Computed values

1. orthorhombic MgGeN<sub>2</sub> in Pna2<sub>1</sub>, orthorhombic: DD-RSH-CAM calculated DD-RSH-CAM band gap 4.88 eV [measured: MgGeN2 (Pna21): band gap = 4.28 eV (film, optical transmittance)]